Calculated properties

Task: estimate the DFT (r2SCAN) result for PbHfO3 (R3m).
Answer: volume per atom 14.4 Å³/atom
As measured, PbHfO3 (Pbam) has a volume of 14.12 Å³/atom (diffraction).

Task: estimate the HSE06 + SOC result for holes in SrBiO3 (C2/m).
Answer: S (600 K, doping 1e+18 cm⁻³) 695 μV/K, S (600 K, doping 1e+19 cm⁻³) 497 μV/K, S (600 K, doping 1e+20 cm⁻³) 300 μV/K and S (600 K, doping 1e+21 cm⁻³) 112 μV/K

Q: What does r2SCAN+rVV10 give for Zn2SnN3 (Cmc21)?
A: The volume per atom is 12.8 Å³/atom.

Q: What does DFT (r2SCAN) give for Sc3ZrC2Sb2 (P3m1)?
A: The volume per atom is 18.0 Å³/atom.